crystal; symmetry; system; method; remark; result; lab value
rubidium tetrachlorocadmate; I4/mmm, #139; silver at the cadmium position (AgCd); r2SCAN+rVV10 with HSE06 band edges; -; "transition level above valence band (+1/0) 0.83 eV; transition level below conduction band (+1/0) 3.75 eV; transition level above valence band (0/-1) 1.88 eV; transition level below conduction band (0/-1) 2.71 eV"; -
La2NiRh3; R-3m, #166; -; r2SCAN; -; "field gradient Vzz (La) 2.09 ×10²¹ V/m²; field gradient's asymmetry (La) 0.00; quadrupole coupling size (La) 10.4 MHz; highest NQR line (La) 2.23 MHz; field gradient Vzz (Ni) -2.34 ×10²¹ V/m²; field gradient's asymmetry (Ni) 0.00"; -
CuAlGeTe4; I-4; -; an optimally tuned hybrid (PBE-based); -; "tuned share of exact exchange at short range 29.8 %; spread of the Wannier function that it's tuned on 3.17 Å²"; -
Nb5Rh6Sn; Cmmm, #65; 119Sn Mössbauer spectrum; r2SCAN; -; "isomer shift against CaSnO3 or SnO2 (Sn) 1.45 mm/s; quadrupole splitting (Sn) -0.56 mm/s; field gradient Vzz (Sn) 6.67 ×10²¹ V/m²; field gradient's asymmetry (Sn) 0.23"; -
MnSe2I12; C2/m, #12; -; r2SCAN+U+rVV10; -; volume 46.5 Å³ per atom; -
2L-GaGeSe; -; -; r2SCAN+rVV10; this method failed a lab check: work of separation; work of separation 0.252 J/m²; -
MnSc2S4; C2/m, #12; -; r2SCAN shifted to the HSE06 gap; -; "calculated onset above band gap 0.18 eV; onset of direct absorption at 10 per μm 2.88 eV; direct absorption at 589 nm 0.00 per μm; efficiency of an ideal solar cell 0.5 μm thick by direct absorption 15.6 %"; -
NaCoScCl6; P-31c, #163; -; r2SCAN+U shifted to the HSE06 gap; -; "onset of direct absorption at 1 per μm 4.46 eV; calculated onset above band gap 0.03 eV; onset of direct absorption at 10 per μm 5.21 eV; direct absorption at 589 nm 0.00 per μm; efficiency of an ideal solar cell 0.5 μm thick by direct absorption 0.0 %"; -
MnCrS4; C2/m, #12; -; r2SCAN+SOC; -; spin magnetisation 0.57 T; -
3R-tungsten disulphide; R3m, #160; -; r2SCAN+rVV10; -; cohesive energy with spin-orbit coupling 5.60 eV/atom; WS2 (P63/mmc): cohesive energy 5.71 eV per atom (heats of formation)
BaLa2TiN4; Cmcm; -; HSE06; -; "calculated least direct gap 2.06 eV; calculated band gap with spin-orbit coupling 1.95 eV"; -
zirconium molybdate; C2/m, #12; -; r2SCAN; -; "band gap's slope at 300 K (by vibrations at a fixed lattice) -0.68 meV/K; band gap's zero point shift (by vibrations at a fixed lattice) -518 meV; band gap's shift at 300 K (by vibrations at a fixed lattice) -637 meV"; -
HgInGaS4; P2, #3; periodic 2/2 multilayer; PET-OMat-S (machine-learned potential); -; formation energy -0.50 eV per atom; -
Nb12Ga3Ge; Pmmm; -; r2SCAN; -; "colour CIELAB (L*) 81; colour CIELAB (a*) 1; colour CIELAB (b*) 4; colour CIELAB (C*) 4"; -
MgTlBiCl6; P312, #149; -2.4% biaxial strain parallel to (11-20); N12; -; "mean electronic relative permittivity 3.346; long-wavelength refractive index (mean over directions) 1.829"; -
Fr4Zn2Cd2SbAs3; Imm2, #44; -; PBEsol; -; formation energy -0.29 eV per atom; -
B2 PdCu; -; bismuth at the palladium position (BiPd), sublattice concentration 1/16; LDA; doubtful; density of states within about 0.4 eV of the Fermi level 0.604 states/eV per atom; -
ScMn2; Fd-3m; -; r2SCAN; metallic, and in good metals electrons carry most of the heat; "bulk over shear modulus 1.12; longitudinal sound speed 5.26 km/s; transverse sound speed 3.35 km/s; mean sound speed 3.69 km/s; Debye temperature 424 K; minimum lattice thermal conductivity 0.99 W/(m K)"; -
Cr(110)–PtCoO2(01−12) (delafossite type) interface; -; -; r2SCAN+rVV10; -; spacing 1.62 Å; -
ZnBeS2; Pna2_1, #33; phosphorus at the sulfur position (PS); r2SCAN, against HSE06's band edges; -; "defect's acceptor level, above the valence-band top 1.22 eV; defect's deepest level, from the nearer band edge 1.22 eV; peak energy of the acceptor's emission 2.98 eV; defect's classical barrier to capture 4.78 eV"; -
Si6CSn4Ge; P1, #1; arsenic at the tin position (AsSn) (site 2 of 4), sublattice concentration 1/12; HSE06; -; density of states within about 0.4 eV of the Fermi level 0.109 states/eV per atom; -
CaF2; Fm-3m; La on Ca's site next to interstitial H; HSE06; the host may rearrange around La_Ca–H_i(-1); binding energy (positive if they attract) (La_Ca(0) + H_i(-1) → La_Ca–H_i(-1)) 0.71 eV; -
DyAg5F8; I-4, #82; -; r2SCAN; -; "nearest neighbours (Dy–F) 2.24 Å; nearest neighbours (Ag–F) 2.37 Å"; -
AlPS4; P-42c; S vacancy; HSE06; -; "transition level above valence band (+1/0) 0.75 eV; transition level below conduction band (+1/0) 2.97 eV; transition level above valence band (0/-2) 2.68 eV; transition level below conduction band (0/-2) 1.04 eV"; -
β-lithium orthotantalate; -; -1% axial strain in the [100] direction; MACE-MPA-0 (machine-learned potential); -; volume 9.7 Å³ per atom; unstrained Li3TaO4 (C2/c): volume 9.39 Å³/atom (diffraction)
Ga3PTe3; Cm; electrons; r2SCAN+SOC; The undoped crystal's own electrons and holes change the coefficient by 10 μV/K or more up to 10¹⁸ per cm³ at 300 K, up to 10¹⁹ at 600 K and up to 10²⁰ at 900 K, and the second set's often at heavier doping and lower temperature too. Those values hang on the gap, and on giving electrons and holes the same relaxation time. r2SCAN usually makes a gap too narrow. HSE06 gives these bands a gap of 0.38 eV; "highest power factor over relaxation time (300 K) 7.6 ×10¹⁰ W/(m K² s); highest power factor over relaxation time (600 K) 26 ×10¹⁰ W/(m K² s); highest power factor over relaxation time (900 K) 47 ×10¹⁰ W/(m K² s)"; -
Mg6OsS6O2; I4/mmm, #139; -; PBEsol; -; formation energy -1.30 eV per atom; -
CsMg2Zn2P3; P-4m2, #115; -; r2SCAN; -; "mean Bader charge (Cs) 0.79 e; mean Bader charge (Mg) 1.63 e; mean Bader charge (Zn) 0.49 e; mean Bader charge (P) -1.68 e"; -
N2H9InP2O8; Fdd2; holes; HSE06+SOC; The holes are so heavy that they may hop rather than move in bands, which the calculation assumes; "Seebeck coefficient at 600 K (doping 1e+18 per cm³) 816 μV/K; Seebeck coefficient at 600 K (doping 1e+19 per cm³) 618 μV/K; Seebeck coefficient at 600 K (doping 1e+20 per cm³) 419 μV/K; Seebeck coefficient at 600 K (doping 1e+21 per cm³) 217 μV/K"; -
dimanganese phosphide; P4/nmm, #129; -; r2SCAN; -; resistivity times mean free path along worst axis 62.8 ×10⁻¹⁶ Ω m²; -
C12H12Br2N2Zn; P-1, #2; -; r2SCAN+rVV10; -; "elastic constant (C11) 18.7 GPa; elastic constant (C12) 15.4 GPa; elastic constant (C13) 13.6 GPa; elastic constant (C22) 26.3 GPa; elastic constant (C23) 12.4 GPa; elastic constant (C33) 17.7 GPa"; -
CuAl2O4; I41/amd; (110) surface; r2SCAN; may be polar; surface energy 1.59 J/m²; -